Hf₂CO in #166 by DFT (PBEsol) => stiffness matrix element C13 146.3 GPa, stiffness matrix element C33 345.8 GPa, stiffness matrix element C44 133.0 GPa, direction-averaged Drude plasma frequency 6.047 eV, bare in-plane plasma frequency ω_p,ab 6.889 eV, free-carrier plasma energy in the c direction 3.847 eV
Rb₂CaCdBr₆ in #225 by HSE06 hybrid DFT => calculated minimum direct energy gap 4.27 eV
Fe₄F₁₁ in #1 by r2SCAN+U => theoretical density 3.28 g cm⁻³, decomposition energy (negative if stable) 70 meV/atom
RbCdAs₃O₆ in #40 by G0W0@r2SCAN => smallest direct quasiparticle gap from G0W0 on top of r2SCAN 4.97 eV, direct QP gap minus fundamental QP gap (G_0W_0 from r2SCAN) 0.10 eV
RbGe3AsS5 in Cc by r2SCAN+rVV10 => theoretical density 3.60 g cm⁻³, E_coh 3.70 eV atom⁻¹
BaPt₂In₂ in #139 by r2SCAN meta-GGA => flat-surface solar absorptance 38 %, −Re(ε)/Im(ε) at a wavelength of 633 nm 0.67, reflectance (633 nm) 57 %, visible light transmission (VLT) at 10 nm film thickness 42 %, reflectance contrast between polarisations at 633 nm 23 points, average interband ε_2 from 800 to 2500 nm 27.6
ScInAlN₃ in #107 by DFT (PBE) => calculated E_g 0.84 eV
HfN in Fm-3m, on the lattice of HfC by r2SCAN meta-GGA => electron-phonon resistivity at 300 K 25.7 μΩ cm; vs measured: unstrained HfN (rock-salt, Fm-3m): resistivity = 33 μΩ cm (bulk, approximate)
TaW₃Se₈ in #25, neutral W vacancy (V(W)) (site 3 of 3), 24-atom cell, chemical potentials of the pure elements by optB88-vdW (remark: doubtful: it includes the strain energy of another functional's geometry) => defect formation energy 3.03 eV
D4-ordered silver antimony telluride by DFT (PBE) => theoretical density 7.03 g cm⁻³, decomposition energy (negative if stable) 16 meV/atom, E_coh 2.60 eV atom⁻¹, density of states at the Fermi level 0.26 per eV per atom; vs measured: AgSbTe2 (Fm-3m): density = 7.12 g/cm³ (composition possibly Ag19Sb29Te52)
Zr₃MoN₄ in #187 by SevenNet-0 (machine-learned potential) => incompressibility 240 GPa
diamond (carbon), at 3 GPa by PBE+D3(BJ) => volume 5.6 Å³/atom; vs measured: C (Fd-3m) at ambient pressure: volume = 5.67 Å³/atom (diffraction)
sodium bismuth titanate in #107 by r2SCAN+rVV10 => E_f -2.69 eV atom⁻¹
NbTiN₂ in #129 by r2SCAN meta-GGA (remark: doubtful: it includes the strain energy of another functional's geometry) => E_f -1.46 eV atom⁻¹
PdNiSi₂ in #31, ε_biax = -1.2% in the (010) plane by DFT (PBEsol) => calculated E_g 0.00 eV
La₄BC₅ in #123 by r2SCAN meta-GGA => theoretical density 6.06 g cm⁻³, E_coh 6.34 eV atom⁻¹, density of states at the Fermi level 0.28 per eV per atom
MgCdS2 in P3m1, +1.5% uniaxial strain along [0001] by RPBE => energy difference ΔE with respect to the unstrained lattice 1.037 meV/atom, uniaxial normal stress (compression negative) 0.883 GPa
TaNb₂ in #227 by AM05 => average DOS within approximately ±0.2 eV of the Fermi level 0.722 states/eV per atom
RbNaCoO(PO₄) in #11 by r2SCAN meta-GGA => maximum local magnetic moment 2.59 μ_B, magnetization 0.00 T, energy gain of the FM state over the most stable alternative spin configuration -290 meV per magnetic atom
ditungsten boride in #140 by r2SCAN meta-GGA => volume 12.3 Å³/atom; vs measured: volume = 12.26 Å³/atom (diffraction)
NaMnO4 in Imma by r2SCAN meta-GGA => volume 14.3 Å³/atom
KPt3P in P4/nmm by r2SCAN meta-GGA => magnetization M 0.00 μB/atom
strontium digermanide in #62 by r2SCAN+rVV10 => E_f -0.57 eV atom⁻¹
lithium azide in #12 by r2SCAN+rVV10 => theoretical density 1.95 g cm⁻³, decomposition energy (negative if stable) 51 meV/atom, E_coh 4.22 eV atom⁻¹; vs measured: density = 1.8 g/cm³